Pt2Bi3Te (space group P21) was studied in r²SCAN+rVV10, where its per-atom electron population of the occupied Te(5s) states equals 1.9, its Te 5s-band center vs. EF (occupied states) equals -12.15 eV, its per-atom electron population of the occupied Te(5p) states equals 4.1 and its Te 5p-band center vs. EF (occupied states) equals -4.05 eV.
Within r²SCAN+rVV10, amorphous Ti30Nb27Zr24Si19 oxide (remark: a learned potential made the glass) is found to have a specific heat capacity in the harmonic approximation at 100 K of 0.209 J g⁻¹ K⁻¹, a specific heat capacity in the harmonic approximation at 150 K of 0.328 J g⁻¹ K⁻¹, a specific heat capacity in the harmonic approximation at 200 K of 0.423 J g⁻¹ K⁻¹, a specific heat capacity in the harmonic approximation at 250 K of 0.495 J g⁻¹ K⁻¹, a specific heat capacity in the harmonic approximation at 300 K of 0.550 J g⁻¹ K⁻¹ and a specific heat capacity in the harmonic approximation at 400 K of 0.624 J g⁻¹ K⁻¹.
Within r²SCAN+rVV10 with HSE06 band edges, interstitial H in VO(PO4) (space group P4/n) (remark: further charges may be stable) is found to have a charge-state transition level (0/+1) referenced to the VBM of 2.13 eV and a donor ionization energy (0/+1) of 0.98 eV.
Hf3Ni7As4 (space group C2/m) was studied in HSE, where its calculated band gap Eg equals 0.0 eV.
Cu on Cd's site in Ag2CdSiSe3S (space group Cm) was studied in r²SCAN+rVV10, against HSE06's band edges, where its acceptor ionization energy equals 0.62 eV and its trap depth of the deepest defect level, relative to the nearest band edge equals 0.62 eV.
Cs3SrV2F9 (space group P-3m1) was studied in r²SCAN+U, where its average volume per atom equals 17 Å3/atom.
Within r²SCAN, HfNb(PO4)3 (space group R3c) (remark: signs depend on the cell's orientation) is found to have an ionic contribution to the Pockels coefficient r33 of 1.72 pm/V, an ionic contribution to the Pockels coefficient r22 of -0.52 pm/V, an ionic contribution to the Pockels coefficient r13 of -0.41 pm/V and an ionic contribution to the Pockels coefficient r51 of 0.35 pm/V.
Within r²SCAN, BaMg4Ge3 (space group P4/mmm) is found to have a NN Ge–Ge separation of 2.59 Å, a Mg–Ge nearest-neighbor distance of 2.76 Å and a Ba–Ge nearest-neighbor distance of 3.52 Å.
WCl3Br (space group C2/m) was studied in HSE06+D3(BJ) (remark: doubtful), where its calculated largest Eg near the Fermi energy equals 1.081 eV.
Within r²SCAN, Mn2Rh3In (space group Cmmm) is found to have a per-atom electron population of the occupied In(5p) states of 2.2 and an In 5p-band center vs. EF (occupied states) of -3.68 eV.
ZnScInSe3 (space group Cmcm) was studied in r²SCAN+rVV10, where its elastic tensor component C44 equals 5.2 GPa, its elastic tensor component C55 equals 29.9 GPa and its elastic tensor component C66 equals 23.0 GPa.
Rb4CoSi2O7 (space group P-1) was studied in r²SCAN+U, where its heat of formation equals -2.4 eV atom⁻¹.
Within r²SCAN, Pd6Ge2S (space group P-62m) is found to have a ρλ along the worst axis of 18.8 ×10⁻¹⁶ Ω m².
La2RhPt4Sn3 (space group P-4m2) was studied in r²SCAN, where its per-atom electron population of the occupied Pt(5d) states equals 9.0, its Pt 5d-band center vs. EF (occupied states) equals -3.70 eV, its per-atom electron population of the occupied Sn(5s) states equals 1.4, its Sn 5s-band center vs. EF (occupied states) equals -8.19 eV, its per-atom electron population of the occupied Sn(5p) states equals 2.7 and its Sn 5p-band center vs. EF (occupied states) equals -3.65 eV.
Cs2Pt(CN)4Cl2 (space group C2/c) was studied in r²SCAN, where its per-atom electron population of the occupied Cs(5p) states equals 6.0, its normalized first moment of the occupied Cs 5p projected density of states about the VBM equals -5.62 eV, its per-atom electron population of the occupied Pt(5d) states equals 8.1, its normalized first moment of the occupied Pt 5d projected density of states about the VBM equals -3.87 eV, its per-atom electron population of the occupied C(2p) states equals 2.6 and its normalized first moment of the occupied C 2p projected density of states about the VBM equals -2.62 eV.
SrCaFe(PO4)2 (space group P-1) was studied in r²SCAN+U, where its slope of Eg versus pressure equals -1.6 meV/GPa, its calculated band gap volume deformation potential equals 0.13 eV, its calculated dE_g^dir/d ln V equals 0.13 eV, its d ln μ/d ln V of the magnetic moment μ equals 0.01 and its bulk modulus (K) equals 80.4 GPa.
Within r²SCAN+rVV10, ScCoBi7 (space group R3m) is found to have a net spin moment of 0.1 μ_B/atom.
NbMo3 (space group P4/mmm) was studied in DFT-LDA, where its average volume per atom equals 15 Å3/atom.
VWCr2 (space group Fm-3m) was studied in r²SCAN, where its heat of formation equals 0.0 eV atom⁻¹.
Ti4In (space group Immm) was studied in r²SCAN, where its net spin moment equals 0.0 μ_B/atom.
Ni3Ti-type ZrPd3 was studied in r²SCAN+rVV10, where its average volume per atom equals 16 Å3/atom. Measurements on ZrPd3 (P63/mmc) find a volume of 15.74 Å³/atom (diffraction).
Ca3IrSn3 (space group C2/m) was studied in r²SCAN, where its ρλ along the worst axis equals 84.4 ×10⁻¹⁶ Ω m².
Hf3TeSe (space group Cmcm) was studied in r²SCAN+D3(BJ), where its density equals 10.52 g/cm3, its mean NN distance equals 2.779 Å, its unit-cell parameter a equals 5.082 Å, its unit cell dimension b equals 18.09 Å, its c-axis lattice parameter equals 5.094 Å and its average distance d_avg from Te to the 5 nearest atoms equals 2.928 Å.
Within r²SCAN, VW3Cr2B4 (space group Amm2) is found to have a V 3d PDOS at EF (states/eV/V atom) of 0.77, a W 5d PDOS at EF (states/eV/W atom) of 0.45, a Cr 3d PDOS at EF (states/eV/Cr atom) of 0.95 and a B 2p PDOS at EF (states/eV/B atom) of 0.067.
Within r²SCAN+rVV10, Na2U3Po6 (space group C2/m) is found to have a mean Bader charge on sodium atoms of 0.84 e, a mean Bader charge on uranium atoms of 1.63 e and a mean Bader charge on polonium atoms of -1.09 e.
La4PTeS2 (space group P2/m) was studied in r²SCAN+rVV10, where its ε2^inter(3 eV) equals 4.4 and its ε2^inter(5 eV) equals 7.0.
KOsCl6 (space group R-3) was studied in r²SCAN+rVV10, where its conduction-band density-of-states effective mass equals 9.3 m_0, its 300 K effective density of conduction-band states NC equals 7.1e+20 cm^-3, its E(next same-spin CB) − E(lowest CB) equals 0.00 eV, its hole effective mass equals 2.4 m_0, its valence band DOS mass equals 7.2 m_0 and its valence band effective density of states Nv at 300 K equals 4.8e+20 cm^-3.
Within r²SCAN, ordered Zr0.5Ti0.5Ni (space group R-3m) is found to have an ε1 at 633 nm of 2.1 and an Im(ε) at 633 nm of 23.
Mn2PtSe6 (space group C2/m) was studied in r²SCAN+rVV10 (remark: without LO-TO splitting), where its highest optical phonon frequency at Γ equals 296 cm^-1.
Within r²SCAN, Ba2GaSn2 (space group Amm2) is found to have an ε2^inter(3 eV) of 12 and an ε2^inter(5 eV) of 6.8.
YB6 (space group Pm-3m) was studied in PET-OMat-S (machine-learned potential), where its min. optical phonon freq. at Γ (imag. as negative) equals 119.4 cm^-1.
CsICl6 (space group R-3) (ε_biax = -3% in the (0001) plane) was studied in HSE, where its average volume per atom equals 32 Å3/atom.